Calculated properties

aluminum (Al) by PBEsol -> cell volume per atom 16.2 Å^3/atom; vs observed: volume = 16.60 Å³/atom (diffraction)